1. alpha-NaAlO<sub>2</sub>: GGA-PBEsol lowest optical phonon at the zone centre (negative if imaginary) 199.7 cm⁻¹, mean lattice thermal conductivity at 300 K 21.52 W/(m K), lattice thermal conductivity across the c axis at 300 K 26.35 W/(m K), lattice thermal conductivity along the c axis at 300 K 11.85 W/(m K), mean lattice thermal conductivity at 300 K with a single isotope of each element 21.53 W/(m K)
2. TiNb<sub>2</sub>N<sub>3</sub> (P-6m2, hexagonal): r2SCAN meta-GGA lowest optical phonon at the zone centre (negative if imaginary) 162.0 cm⁻¹, resistivity from phonons at 300 K (in the basal plane) 43.41 μΩ cm, electron-phonon coupling constant λ 0.473, electrons' mean free path at 300 K 6.298 nm
3. NbVCN (P3m1, trigonal): r2SCAN meta-GGA lowest optical phonon at the zone centre (negative if imaginary) 204.4 cm⁻¹, resistivity from phonons at 300 K (in the basal plane) 25.50 μΩ cm, resistivity from phonons at 300 K (along c) 100.5 μΩ cm, electron-phonon coupling constant λ 0.535, electrons' mean free path at 300 K 3.192 nm
4. fluorite-type NbH2 (Fm-3m), +1.2% uniaxial strain along [001]: GGA-PBEsol lowest optical phonon at the zone centre (negative if imaginary) 1109 cm⁻¹, resistivity from phonons at 300 K (in the basal plane) 11.95 μΩ cm, resistivity from phonons at 300 K (along c) 10.97 μΩ cm, electron-phonon coupling constant λ 0.399, electrons' mean free path at 300 K 7.418 nm
5. MnAl3 (Pm-3m): GGA-PBEsol lowest optical phonon at the zone centre (negative if imaginary) 203.7 cm⁻¹
6. PbSb2O6-type SrSb<sub>2</sub>O<sub>6</sub> (P-31m, trigonal): GGA-PBEsol lowest optical phonon at the zone centre (negative if imaginary) 125.1 cm⁻¹, mean lattice thermal conductivity at 300 K 8.802 W/(m K), lattice thermal conductivity across the c axis at 300 K 11.08 W/(m K), lattice thermal conductivity along the c axis at 300 K 4.254 W/(m K), mean lattice thermal conductivity at 300 K with a single isotope of each element 8.850 W/(m K)
7. TiNbWAl<sub>5</sub> (P4/mmm, tetragonal): GGA-PBEsol lowest optical phonon at the zone centre (negative if imaginary) 121.0 cm⁻¹
8. Mg4SnN4 (P-43m): GGA-PBEsol lowest optical phonon at the zone centre (negative if imaginary) 190.7 cm⁻¹, birefringence (extraordinary less ordinary index) 0.000
9. Al<sub>4</sub>AsP<sub>3</sub> (P-4m2, tetragonal): PET-MAD-S 1.6 (machine-learned potential) lowest optical phonon at the zone centre (negative if imaginary) 101.2 cm⁻¹, mean lattice thermal conductivity at 300 K 56.89 W/(m K), lattice thermal conductivity across the c axis at 300 K 65.09 W/(m K), lattice thermal conductivity along the c axis at 300 K 40.49 W/(m K), mean lattice thermal conductivity at 300 K with a single isotope of each element 56.89 W/(m K)
10. tetragonal YC2 (I4/mmm): DFT-LDA lowest optical phonon at the zone centre (negative if imaginary) 355.0 cm⁻¹
11. AgCuAl (F-43m, cubic): r2SCAN meta-GGA lowest optical phonon at the zone centre (negative if imaginary) 168.9 cm⁻¹, electron-phonon coupling constant λ 0.515, electrons' mean free path at 300 K 11.82 nm
12. LaRhSi<sub>3</sub> (I4mm, tetragonal), +3.6% shear strain between [100] and [001]: PET-MAD-S 1.6 (machine-learned potential) lowest optical phonon at the zone centre (negative if imaginary) 112.2 cm⁻¹
13. α-Hf, +3% shear strain between [0001] and [11-20]: GGA-PBEsol lowest optical phonon at the zone centre (negative if imaginary) 76.09 cm⁻¹, electron-phonon coupling constant λ 0.436, electrons' mean free path at 300 K 4.697 nm; vs experiment: unstrained Hf (P63/mmc): electron–phonon coupling constant = 0.34 (empirical, from tunnelling, Tc and specific heat)
14. TaWGe (P3m1, trigonal): PET-MAD-S 1.6 (machine-learned potential) lowest optical phonon at the zone centre (negative if imaginary) 84.86 cm⁻¹
15. HfTaReZn (F-43m, cubic): MACE-MPA-0 (machine-learned potential) lowest optical phonon at the zone centre (negative if imaginary) 116.5 cm⁻¹
16. Ta<sub>2</sub>Mo<sub>3</sub> (R-3m, rhombohedral): GGA-PBEsol lowest optical phonon at the zone centre (negative if imaginary) 154.8 cm⁻¹, resistivity from phonons at 300 K (in the basal plane) 5.223 μΩ cm, resistivity from phonons at 300 K (along c) 6.338 μΩ cm, electron-phonon coupling constant λ 0.229, electrons' mean free path at 300 K 18.17 nm; vs experiment: Mo0.6Ta0.4 (alloy, Im-3m): resistivity = 21.2 μΩ cm (273 K, dc four-probe)